DFT results

HfSi4C4Sn (Cm, no. 8) (biaxially strained by +3% in the (001) plane) was studied in HSE06, where its computed bandgap equals 0.00 eV. a ScAgTe2(11-20) slab (R3m, no. 160) (8.4 Å thin film) was studied in HISS+SOC, where its computed bandgap equals 2.09 eV. Within r²SCAN, Hg2SeS (I-42d, no. 122) is found to have a computed bandgap of 0.00 eV. Zn2Mo3O8 (P63mc) was studied in GW (G0W0@r²SCAN), where its computed bandgap equals 2.90 eV. Experiment gives it a band gap of 1.75 eV (polar hexagonal A2Mo3O8 (kamiokite type), single crystal, optical transmittance). Within r²SCAN, Pr2Co3Ge5 (Ibam, no. 72) (remark: 4f levels left out) is found to have a computed bandgap of 0.00 eV. cubic PrAlO3 was studied in HSE06 (remark: 4f levels left out), where its computed bandgap equals 4.34 eV. Hf2V3Ni (R-3m, no. 166) was studied in HSE06, where its computed bandgap equals 0.00 eV. Ca3Cd2Cu2As4 (P-3m1, no. 164) (biaxially strained by -0.75% in the (11-20) plane) was studied in HSE06, where its computed bandgap equals 0.94 eV.